{"compound": "YAsOSe2", "space_group": "P4/nmm", "system": "holes", "method": "r2SCAN + SOC", "remark": "The undoped crystal's own electrons and holes change the coefficient by 10 μV/K or more up to 10¹⁸ per cm³ at 300 K, up to 10¹⁹ at 600 K and up to 10²⁰ at 900 K, and the second set's often at heavier doping and lower temperature too. Those values, of which some even have their sign reversed, hang on the gap, and on giving electrons and holes the same relaxation time. r2SCAN usually makes a gap too narrow", "Seebeck coefficient (1e+19 cm⁻³ doping, 600 K) [μV K⁻¹]": 55, "Seebeck coefficient (1e+20 cm⁻³ doping, 600 K) [μV K⁻¹]": 82, "Seebeck coefficient (1e+21 cm⁻³ doping, 600 K) [μV K⁻¹]": 110}
{"compound": "RbRh(SeO₄)₂", "space_group": "R-3", "method": "r2SCAN + SOC", "SOC-induced valence-band spin splitting [meV]": 0.00, "spin-splitting parameter α of the valence band [eV Å]": 0.00, "spin splitting of the conduction band [meV]": 0.00, "k-linear conduction-band spin-splitting coefficient [eV Å]": 0.00}
{"compound": "glassy Si–P–O (22.9 at.% Si, 8.9 at.% P and 68.2 at.% O)", "method": "r2SCAN+rVV10", "remark": "a learned potential made the glass", "mass density (ρ) [g cm⁻³]": 2.353, "elastic modulus [GPa]": 60.818, "mean cation coordination number": 4.042, "average bond length [Å]": 1.602, "E_form [eV per atom]": -2.737}
{"compound": "Hf₃Zn₂Al₄", "space_group": "C2/m", "method": "DFT-r2SCAN", "⟨q_Bader⟩(Hf) [e]": 1.09, "⟨q_Bader⟩(Zn) [e]": -1.45, "⟨q_Bader⟩(Al) [e]": -0.09}
{"compound": "Ba₃Al₃As₅", "space_group": "R-3c", "system": "Baᵢ, growth conditions most conducive to defect formation", "method": "r2SCAN+rVV10 with HSE06 band edges", "remark": "further charges may be stable", "formation energy in the +2 charge state with the Fermi level at the valence band maximum [eV]": -0.85, "formation energy in the +1 charge state with the Fermi level at the valence band maximum [eV]": 0.25}
{"compound": "Ta3W", "space_group": "P4/mmm", "method": "DFT-r2SCAN", "imaginary dielectric function ε_2 (interband only) at 3 eV": 17, "imaginary dielectric function ε_2 (interband only) at 5 eV": 16}
{"compound": "VFe₂Pt₈", "space_group": "C2/m", "method": "r2SCAN + SOC", "magnetocrystalline anisotropy K [MJ/m³]": 3.29, "magnetic anisotropy energy (MAE) [meV per magnetic atom]": 1.1, "magnetic hardness parameter κ": 4.26, "upper limit of the energy product [kJ/m³]": 45, "spin-only magnetisation [T]": 0.48}
{"compound": "SrMg₄Ge₂", "space_group": "P4₂/mnm", "method": "DFT-r2SCAN", "⟨q_Bader⟩(Sr) [e]": 1.36, "⟨q_Bader⟩(Ge) [e]": -2.97}
{"compound": "Zr₄Ti₂Ga₃N₃", "space_group": "C2/c", "method": "DFT-r2SCAN", "enthalpy of formation [eV per atom]": -1.3}
{"compound": "AgGeSbO₅", "space_group": "C2/c", "system": "V_{Ag}", "method": "r2SCAN with HSE06 band edges", "remark": "further charges may be stable", "number of unpaired spins in charge state 0": 1, "number of unpaired spins in charge state -1": 0.00}
{"compound": "PaOBr₃ (001) (C2/m) with a ScAl₃ (110) (Pm-3m) overlayer", "method": "r2SCAN+rVV10", "smallest cross-interface atomic separation [Å]": 2.57, "interface dipole Δ [eV]": -1.78}
{"compound": "YPdCu₄", "space_group": "F-43m", "method": "DFT-r2SCAN", "mean atoms-in-molecules (AIM) basin volume for Y [Å3]": 13.7, "mean atoms-in-molecules (AIM) basin volume for Pd [Å3]": 19.5, "mean atoms-in-molecules (AIM) basin volume for Cu [Å3]": 13.3}
{"compound": "Cs₃AgTe", "space_group": "P6₃/m", "system": "-1.5% strain along [0001], no Poisson relaxation", "method": "DFT-PBEsol", "remark": "without LO-TO splitting", "maximum zone-center phonon frequency (no LO-TO splitting) [cm⁻¹]": 174}
{"compound": "SrCa₂PdPt₈", "space_group": "R-3m", "method": "DFT-r2SCAN", "electronic density of states at the Fermi level N(E_F) [per eV per atom]": 0.59}
{"compound": "Na2PaMoO6", "space_group": "C2/m", "method": "DFT-r2SCAN", "electron effective mass [m_0]": 2.20}
{"compound": "Ni2PdIn4", "space_group": "R-3m", "method": "DFT-r2SCAN", "calculated density [g cm⁻³]": 8.438, "mean nearest-neighbour distance [Å]": 2.627, "unit-cell edge length a [Å]": 4.123, "c [Å]": 27.40, "mean bond length between the Pd site and its 8 nearest neighbours [Å]": 2.739}
{"compound": "AsFCl₂", "space_group": "Cm", "system": "under 6 GPa", "method": "SevenNet-0+D3(BJ) (machine-learned potential)", "remark": "doubtful: it relaxed to a cell whose proportions differ from the given one's by over 8%", "wavenumber of the lowest-lying optical phonon at the Brillouin zone centre (negative if imaginary) [cm⁻¹]": 93.46}
{"compound": "CoAlB₄", "space_group": "Pbam", "method": "DFT-r2SCAN", "bulk elastic modulus [GPa]": 209}
{"compound": "Ca3ZrTi2O9", "space_group": "P-3m1", "method": "rigid-ion Morse (force field)", "wavenumber of the lowest-lying optical phonon at the Brillouin zone centre (negative if imaginary) [cm⁻¹]": -122.9}
{"compound": "Y₂Fe₂CSi₂", "space_group": "C2/m", "system": "neutral V_{Fe}, 28-atom simulation cell, with respect to the elemental phases", "method": "DFT-r2SCAN", "ΔE_f [eV]": 2.6}
{"compound": "CaHfS₃", "space_group": "Pnma", "system": "p-type conduction", "method": "r2SCAN + SOC", "max. power factor/τ (Seebeck magnitude ≥ 100 μV/K, T = 300 K) [×10¹⁰ W/(m K² s)]": 4.2}
{"compound": "Ti₆IrCu", "space_group": "P-4m2", "method": "DFT-r2SCAN", "calculated density [g cm⁻³]": 7.26, "decomposition energy (negative if stable) [meV atom⁻¹]": 19, "atomization energy per atom [eV per atom]": 5.22, "D(E_F) [per eV per atom]": 0.97}
{"compound": "HgSnI₂", "space_group": "R3m", "method": "r2SCAN+rVV10 shifted to the HSE06 gap", "n_∞": 2.67, "electronic dielectric constant": 7.11, "n(589 nm)": 3.05, "long-wavelength Δn": 0.091, "Δn(589 nm)": 0.144, "direct absorption edge (α = 1 μm⁻¹) [eV]": 2.31}
{"compound": "Ca₂In₁₇", "space_group": "R-3m", "method": "DFT-r2SCAN", "colour parameter L*": 92, "CIELAB a*": 0.00, "CIE 1976 b* coordinate": 1, "C* (CIELAB color)": 1}
{"compound": "(001) Sr₂ReO₄ surface", "space_group": "P4/n", "method": "DFT-r2SCAN", "E_surf [J/m2]": 0.7}
{"compound": "(101) RuPt₅Pd₄ surface", "space_group": "P4/mmm", "system": "film thickness 10.8 Å", "method": "PET-OMAD-S (machine-learned potential)", "E_surf [J/m2]": 2.1}
{"compound": "AuScS₂", "space_group": "C2/c", "method": "DFT-r2SCAN", "non-SOC r2SCAN band gap [eV]": 1.18}
{"compound": "cotunnite-type PbBr2", "space_group": "Pnma", "system": "(101) surface, ending in Br over Pb, from the bulk band edges", "method": "r2SCAN+rVV10", "VBM depth below vacuum [eV]": 7.1}
{"compound": "C₁₄H₁₂Cl₂O₂", "space_group": "P-1", "method": "r2SCAN+rVV10", "single-crystal elastic constant C24 [GPa]": 0.3, "single-crystal elastic constant C25 [GPa]": -0.3, "single-crystal elastic constant C26 [GPa]": 7.4, "single-crystal elastic constant C34 [GPa]": 1.1, "single-crystal elastic constant C35 [GPa]": 0.0, "single-crystal elastic constant C36 [GPa]": 2.4}
{"compound": "Mg₂Cd₂Zn₃S₇", "space_group": "Cm", "method": "AM05", "electron effective mass [m_0]": 0.19}
{"compound": "Ra₂Sb₂Te₃", "space_group": "R-3m", "method": "rev-vdW-DF2", "enthalpy of formation [eV per atom]": -0.9}
{"compound": "Bi₄Ti₃O₁₂", "space_group": "Pc", "experiment": "Bi4Ti3O12 (Fmmm): volume = 12.97 Å³/atom (diffraction)", "method": "DFT-r2SCAN", "volume [Å^3/atom]": 13}